First-principles data

ZnGeAsP (space group R3m), (01-12) surface, ending in AsP over Ge / DFT-r2SCAN / WF 5.8 eV
Mn-Co-Al compound MnCo6Al5 (space group Cmmm), (1 3 1) surface plane / DFT-r2SCAN / WF 4.3 eV
Fe5Co6Si (space group Immm), (011) surface / DFT-r2SCAN / WF 4.3 eV
Ta-Nb-W-Mo compound Ta2NbW3Mo6 (space group Immm), (0 0 1) surface plane, TaWMo2 termination above NbWMo2 / DFT-r2SCAN / WF 4.6 eV
Ir-Pt compound IrPt3 (space group Pm-3m), (3 1 1) surface plane, 11.7 Å thick layer / r²SCAN+D3(BJ) / WF 5.5 eV
La3CS2(1 1 1) surface (space group Fddd), LaS termination above S / DFT-r2SCAN / WF 3.2 eV
La2NiN (lanthanum nickel nitride) (space group Cmcm), (1 3 0) surface plane, non-spin-polarized / DFT-r2SCAN / WF 2.9 eV
V-W compound VW (space group Pm-3m), (2 1 1) surface plane / DFT-r2SCAN / WF 4.1 eV
rock-salt ScS(1 1 1) surface (space group Fm-3m), half a plane of Sc termination above S / DFT-r2SCAN / WF 3.2 eV
IrNiO4 (iridium nickel oxide), (001)-oriented film, thickness ≈ 10 Å, indices referred to the ordered cell, S substituted for the outermost O / DFT-PBEsol / WF 5.5 eV
hcp Co (space group P63/mmc), (0001) surface / DFT-r2SCAN / WF 5.0 eV; vs experiment: work function = 5.1 eV (hcp, (0001) face, 300 K, photoemission)